Computed values

Ca₂Ni₂Zn (space group C2/c) by r2SCAN meta-GGA -> per-atom electron population of the occupied Ni(3d) states 9.1, occupied Ni 3d band centre relative to EF -1.51 eV, per-atom electron population of the occupied Zn(3d) states 10, occupied Zn 3d band centre relative to EF -7.16 eV
Rb2PbCeS4 (space group P2/m) by HSE06 hybrid DFT -> calculated VBM–CBM gap 1.41 eV
SnB4O7 (space group Pmn21), (010) surface, ending in Sn (out of SnB2) over 2 O, 2 B (out of SnB2) and O by r2SCAN meta-GGA -> calculated E_gap at the surface 2.77 eV
MnRuP₄ (space group P2/m) by r2SCAN meta-GGA -> V/N 14.0 Å³/atom
Ba₂Pd₆CuSb (space group C2/m) by r2SCAN meta-GGA -> resistivity–mean free path product along the worst axis 45.9 ×10⁻¹⁶ Ω m²
Heusler Co₂TiAl by DFT (PBEsol) -> magnetization M 0.24 μ_B/atom [experimental value: saturation moment per atom = 0.185 μB]
C30H28O4S4 (space group P-1) by r2SCAN+rVV10 -> electron band mass 4.80 m0
BaSi₇N₁₀ (space group Pc), Al at the Si position, on the 2a site, fractional coordinates 0.11, 0.38, 0.36 by r2SCAN with HSE06 band edges (remark: further charges may be stable) -> acceptor level (-1/0) above Ev 1.25 eV, acceptor level (-1/0) below Ec 4.02 eV
CeB₆ (cerium hexaboride) (space group Pm3̄m) by optB88-vdW -> bulk modulus K 169 GPa [experimental value: bulk modulus = 166 GPa (CaB6 type)]
RbK₂VF₅ (space group Immm) by r2SCAN+U -> magnetization M 0.00 μ_B/atom
YAgSe₂ (space group P2₁2₁2₁) by r2SCAN meta-GGA -> average on-site harmonic force constant for silver 36 N/m, average on-site harmonic force constant for yttrium 106 N/m, average on-site harmonic force constant for selenium 96 N/m
CaCuSn3 (space group I4mm), (110) surface by r2SCAN meta-GGA -> WF 3.82 eV